| Crystal | Symmetry | Case | Functional | Remark | Result | experiment |
|---|---|---|---|---|---|---|
| Hg5BeSe2Te4 | P3m1 | - | MACE-MPA-0 (machine-learned potential) | - | lowest optical phonon at the zone centre (negative if imaginary) 17.03 cm⁻¹ | - |
| cubic double perovskite Sr2MnWO6 | Fm-3m | - | r2SCAN + spin-orbit coupling | - | magnetic anisotropy constant -0.065 MJ/m³; magnetic anisotropy energy -0.053 meV per magnetic atom | - |
| AlCo₄Nb | F4̄3m, #216 | under uniaxial strain of +1.5% in the [001] direction, other dimensions fixed | HSE06 | - | lowest optical phonon at the zone centre (negative if imaginary) -37.55 cm⁻¹ | - |
| Cs2TlMo3F12 | C2/m | - | r2SCAN+U | - | mean Bader basin volume (Cs) 39.0 Å³; mean Bader basin volume (Tl) 28.9 Å³; mean Bader basin volume (Mo) 12.9 Å³; mean Bader basin volume (F) 16.1 Å³ | - |
| InPd₃Mg₂La₃ | Amm2, #38 | - | r2SCAN | - | electrons per atom (filled shells, In 5s) 1.3; band centre from the Fermi level (filled shells, In 5s) -5.61 eV; electrons per atom (filled shells, In 5p) 2.2; band centre from the Fermi level (filled shells, In 5p) -2.11 eV | - |
| Fe₃OF₅ | Cmmm, #65 | - | r2SCAN+U | - | field gradient Vzz (O) -4.41 ×10²¹ V/m²; field gradient's asymmetry (O) 0.65; quadrupole coupling size (O) 2.73 MHz; highest NQR line (O) 0.765 MHz | - |
| Ir2PdSi2 | P4/mbm | - | GAM | - | formation energy -0.9 eV per atom | - |
| FeMn₂O₅ | Cmcm, #63 | - | r2SCAN+U | - | nearest neighbours (Mn–O) 1.86 Å; nearest neighbours (Fe–O) 1.91 Å | - |
| SrPF | Cmcm, #63 | - | r2SCAN | - | interband ε2 (3 eV) 0.22; interband ε2 (5 eV) 4.4 | - |
| GdNi2O4 | Fd-3m | - | r2SCAN+U | - | states at the Fermi level per eV per atom of its element (Gd 5d) 0.065; states at the Fermi level per eV per atom of its element (Gd 4f) 0.043; states at the Fermi level per eV per atom of its element (Ni 3d) 0.47; states at the Fermi level per eV per atom of its element (O 2p) 0.63 | - |
| Al₃Y₅C₄ | P4/mbm, #127 | - | r2SCAN | - | rms displacement at 298 K (Y, c) 0.065 Å; rms displacement at 298 K (Y, perpendicular to c) 0.069 Å; rms displacement at 298 K (Al, c) 0.078 Å; rms displacement at 298 K (Al, perpendicular to c) 0.082 Å; rms displacement at 298 K (C, c) 0.069 Å; rms displacement at 298 K (C, perpendicular to c) 0.078 Å | - |
| Mn3(AsO4)2 | P21/c | - | r2SCAN+U | - | nearest neighbours (As–O) 1.68 Å; nearest neighbours (Mn–O) 1.99 Å | - |
| SrIrAuGa2 | P4/nmm | - | r2SCAN | - | colour CIELAB (L*) 84; colour CIELAB (a*) -1; colour CIELAB (b*) 0.00; colour CIELAB (C*) 1 | - |
| PdZnF₅ | C2/c, #15 | - | r2SCAN | - | energy above hull 70 meV/atom; cohesive energy 3.31 eV/atom; density 4.61 g/cm³ | - |
| Co₄SrBa₃O₁₂ | Pm, #6 | - | HSE06 | - | sizes of the largest moments within atomic spheres (Co) 0.99 μB | - |
| La4SiGeBr4 | P2/m | +2.4% shear strain between [100] and [010] | EV93 | - | computed band gap 0.5 eV | - |
| Ba2UNpO6 | P-1 | - | r2SCAN+U | - | energy above hull 0.0 meV/atom; density 8.16 g/cm³ | - |
| RuAlBaO₆ | P312, #149 | - | r2SCAN | - | computed least direct gap 0.62 eV | - |
| Fe₂SbCl₈ | C2/m, #12 | - | r2SCAN+U+rVV10 | - | electrons per atom (filled shells, Fe 3d) 6.1; band centre from the valence band top (filled shells, Fe 3d) -4.77 eV; electrons per atom (filled shells, Sb 5s) 1.9; band centre from the valence band top (filled shells, Sb 5s) -8.08 eV; electrons per atom (filled shells, Sb 5p) 1.9; electrons per atom (filled shells, Cl 3p) 5.5 | - |
| baddeleyite-structured ZrO₂(1̄11) covered by Ir(001) | - | - | r2SCAN+rVV10 with HSE06 band edges | - | electron barrier 2.20 eV | - |
| Zr4PTe4 | C2/m | - | r2SCAN+rVV10 | - | states at the Fermi level 0.30 per eV per atom | - |
| MoV₁₄Ti | Cmmm, #65 | - | r2SCAN | - | electrons per atom (filled shells, Ti 3d) 3.0; band centre from the Fermi level (filled shells, Ti 3d) -1.55 eV; electrons per atom (filled shells, V 3d) 4.0; band centre from the Fermi level (filled shells, V 3d) -1.49 eV; electrons per atom (filled shells, Mo 4d) 5.5; band centre from the Fermi level (filled shells, Mo 4d) -2.21 eV | - |
| C₉H₁₄ClN₃O₃ | P2₁, #4 | - | HSE06 | - | computed band gap 4.5 eV | - |
| ordered Cd₀.₅Zn₀.₅Se | Pmn2₁, #31 | holes | HSE06 + spin-orbit coupling | - | Seebeck coefficient at 300 K (doping 1e+18 per cm³) 440 μV/K; Seebeck coefficient at 300 K (doping 1e+19 per cm³) 251 μV/K; Seebeck coefficient at 300 K (doping 1e+20 per cm³) 109 μV/K; Seebeck coefficient at 300 K (doping 1e+21 per cm³) 40 μV/K | - |
| GaS | R-3m | -3% uniaxial strain along [11-20] | MACE-MPA-0+D3(BJ) (machine-learned potential) | - | volume 22 Å³ per atom | unstrained GaS (P63/mmc): volume = 21.57 Å³/atom (diffraction) |
| rutile tin(IV) oxide | P4₂/mnm, #136 | - | QSGW | - | computed band gap 4.1 eV | band gap = 3.5 eV (n-type electrode) |
| Co₉Zr₂La | R3̄m, #166 | - | r2SCAN | - | density 8.31 g/cm³ | - |
| Sr₂Ba₂P₂O | I4/mmm, #139 | - | r2SCAN+rVV10 | - | highest phonon frequency 444 cm-1; highest longitudinal phonon frequency at gamma 387 cm-1; mean phonon frequency 152 cm-1; Debye temperature of the mean phonon frequency 292 K; widest phonon gap 67 cm-1; zero point energy 28.3 meV/atom | - |
| NaBr(100) (Fm3̄m)/CuCrO₂(11̄02) (R3̄m) | - | - | r2SCAN+rVV10 | - | work of separation 0.446 J/m²; shortest distance across 2.74 Å; interface dipole -0.486 eV | - |
| Sr3NiAg | C2/m | - | r2SCAN | - | lattice constant a 18.35 Å; lattice constant b 4.153 Å; lattice constant c 9.512 Å; density 3.994 g/cm³; mean distance to the nearest neighbour 2.877 Å; β of the conventional cell 99.95 ° | - |
| BiInPd₂Zr₂ | I4̄2d, #122 | holes | r2SCAN + spin-orbit coupling | The undoped crystal's own electrons and holes change the coefficient by 10 μV/K or more up to 10¹⁹ per cm³ at 600 K and up to 10²⁰ at 900 K, and the second set's often at heavier doping and lower temperature too. Those values, of which some even have their sign reversed, hang on the gap, and on giving electrons and holes the same relaxation time. HSE06 gives these bands a gap of 0.56 eV | Seebeck coefficient at 300 K (doping 1e+18 per cm³) 589 μV/K; Seebeck coefficient at 300 K (doping 1e+19 per cm³) 392 μV/K; Seebeck coefficient at 300 K (doping 1e+20 per cm³) 205 μV/K; Seebeck coefficient at 300 K (doping 1e+21 per cm³) 69 μV/K | - |
| SnAgBaNaSe₄ | I4̄, #82 | - | r2SCAN+rVV10 | - | mean electron effective mass 0.28 electron masses | - |